DFT results

Within RPBE, Al [Fm-3m] is found to have a DOS within ~0.2 eV of EF of 0.392 states/eV per atom, an average vF of 14.92 10⁵ m/s, a Drude plasma energy ħω_p averaged over directions of 12.28 eV and an orientationally averaged ρλ figure of merit of 5.182 10⁻¹⁶ Ω m². Experimentally, Al (Fm-3m) has a plasma energy of 14.8 eV and a product of resistivity and mean free path of 7.6 10⁻¹⁶ Ω m² (single crystal, by Fuchs' model, residual resistivity against thickness).
Within DFT-PBEsol, tetragonal ScTaO4 [I-4m2] (lattice fixed to that of YTaO4) is found to have a calculated Eg (direct) of 2.848 eV.
orthorhombic Rb2ZrF6 [Immm] was studied in DFT-r2SCAN, where its magnetic moment equals 0.00 μB/atom.
tetragonal MgGaGe [P4/nmm] was studied in DFT-r2SCAN, where its atomic volume equals 19.8 Å3/atom.